formula; space group; system; method; remark; result; observed
BaMgZn2Ga2; P-3m1; -; r2SCAN; -; bulk modulus B_0 52 GPa; -
YScO2Te; P21/m; -; r2SCAN; -; "phonon free energy F_ph(50 K) 51 meV/atom; phonon free energy F_ph(100 K) 48 meV/atom; phonon free energy F_ph(200 K) 35 meV/atom; phonon free energy F_ph(298 K) 13 meV/atom; phonon free energy F_ph(600 K) -93 meV/atom; phonon free energy F_ph(1000 K) -291 meV/atom"; -
MnIr4; I4/m; -; r2SCAN; not the ground state; "unit cell dimension a 6.042 Å; lattice constant c 3.848 Å; crystal density 19.47 g/cm3; average nearest-neighbor distance 2.680 Å; mean interatomic distance between manganese and its 12 nearest neighbouring atoms 2.712 Å"; -
PbSnZnTe3; Imm2; -; PET-OMat-S (machine-learned potential); -; E_form -0.27 eV per atom; -
Co2AgZn3; Cmmm; -; r2SCAN; -; "energy above the hull (EAH) 100 meV/atom; E_coh 2.75 eV per atom; crystal density 8.78 g/cm3"; -
Na3ReBr2Cl6; C2/m; -; r²SCAN+rVV10; -; density of states at the Fermi level with spin-orbit coupling 0.30 per eV per atom; -
tetragonal yttrium dicarbide; I4/mmm; uniaxially strained by +2% along [110]; HSE06; -; theoretical VBM–CBM gap 0.00 eV; unstrained YC2 (I4/mmm): band gap 0 eV (a metal, no gap)
MgGaAlGe; Pm; -; r2SCAN; -; "average Bader charge of Mg 1.57 e; average Bader charge of Ga -0.88 e; average Bader charge of Al 0.82 e; average Bader charge of Ge -1.51 e"; -
K2O(111) [Fm-3m]/ZnSe(110) [F-43m] interface; -; -; r²SCAN+rVV10; -; "ideal work of separation 0.224 J/m^2; d_min (film–substrate) 3.27 Å; interface dipole -1.40 eV"; -
Sc4RhCu2Ag; R-3m; -; r2SCAN; -; "bare plasma frequency ω_pl 4.79 eV; rms band velocity at the Fermi level 4.64 ×10⁵ m/s; ρ_0 × λ 10.5 ×10⁻¹⁶ Ω m²; minimum unscreened plasma frequency 4.58 eV; largest intraband plasma frequency 4.90 eV; ρλ along the most favorable axis 10.1 ×10⁻¹⁶ Ω m²"; -
BaTe (barium monotelluride); P63/mmc; oxygen atom occupying a tellurium lattice site, optimal growth conditions for forming the defect; r²SCAN+rVV10 with HSE06 band edges; -; "ΔE_f(q = +2) with the Fermi energy at the VBM 1.46 eV; ΔE_f(q = +1) with the Fermi energy at the VBM 2.10 eV; ΔE_f(q = 0) with the Fermi energy at the VBM 1.81 eV"; -
Pd4SiGe3; Pmm2; -; r2SCAN; -; cell volume per atom 19.9 Å³/atom; -
Zr2Pt9Sn; P4/mmm; -; r2SCAN; -; "unit cell dimension a 4.020 Å; lattice constant c 12.10 Å"; -
Cs3Sc2ZrTe6; C2/m; -; r²SCAN+rVV10; -; E_form -1.37 eV per atom; -
Pd2AuCu2; C2/m; -; PBEsol; -; "D(E) averaged from about 0.4 eV below to about 0.4 eV above E_F 0.467 states/eV per atom; G_H 46.63 GPa; Hill Young's modulus E_H 128.9 GPa; isotropic Poisson ratio (VRH) 0.383; polycrystalline longitudinal elastic wave velocity v_l 4.365 km/s; polycrystalline shear wave velocity 1.903 km/s"; -
Pd7Pt4Ag; P-3m1; -; r2SCAN; -; bulk modulus B_0 199 GPa; -
PbF2(111) [Fm-3m]/Al2O3(0001) [R-3c] interface; -; -; r²SCAN+rVV10; -; "ideal work of separation 1.46 J/m^2; d_min (film–substrate) 1.79 Å; interface dipole -0.204 eV"; -
CsAgLaCl5; C2/c; -; r²SCAN+rVV10 shifted to the HSE06 gap; -; "long-wavelength limit of the optical refractive index n_∞ 1.71; electronic part of the relative permittivity (ε_el) 2.92; n(589 nm) 1.74; long-wavelength birefringence 0.039; 589 nm birefringence 0.044; Abbe value 35"; -
polar orthorhombic hafnium(IV) oxide; -; diffusion of interstitial copper, +2 charge state, unpaired electrons: 1; CCSD(T) embedded in RPA+; this method missed its lab check; [0 0 1] migration barrier 2.03 eV; -
Ba3Fe2O5Te; P4/mmm; -; r2SCAN; -; "phonon free energy F_ph(50 K) 43 meV/atom; phonon free energy F_ph(100 K) 40 meV/atom; phonon free energy F_ph(200 K) 24 meV/atom; phonon free energy F_ph(298 K) -1 meV/atom; phonon free energy F_ph(600 K) -119 meV/atom; phonon free energy F_ph(1000 K) -334 meV/atom"; -
α-trisilicon tetranitride; -; rhodium atom occupying a silicon lattice site, Wyckoff 6c, x = 0.08, y = 0.51, z = 0; r²SCAN with HSE06 band edges; -; "transition level ε(+/0) measured from the VBM 1.81 eV; transition level ε(+/0) measured down from the CBM 4.32 eV; transition level ε(0/−) measured from the VBM 2.88 eV; transition level ε(0/−) measured down from the CBM 3.26 eV; transition level ε(−/2−) measured from the VBM 4.11 eV; transition level ε(−/2−) measured down from the CBM 2.03 eV"; -
Ca4NF5; Immm; -; r2SCAN; -; "Froehlich coupling parameter of the electron polaron 2.94; electron polaron binding energy E_p 176 meV; m*_pol (electron) 1.0 m_e; Frohlich coupling strength for holes 7.27; average energy of the polar longitudinal-optic modes 58 meV"; -
Cd3Hg2Se5; I-4m2; -1% uniaxial strain along [100]; MACE-MPA-0+D3(BJ) (machine-learned potential); -; "E(ε) − E(0) 0.271 meV/atom; uniaxial stress (+ tensile, − compressive) -0.301 GPa"; -
Ta3Ni4Si4; Immm; -; r2SCAN; -; "average atomic basin volume of tantalum from Bader analysis 13.8 Å^3; average atomic basin volume of nickel from Bader analysis 12.1 Å^3; average atomic basin volume of silicon from Bader analysis 13.4 Å^3"; -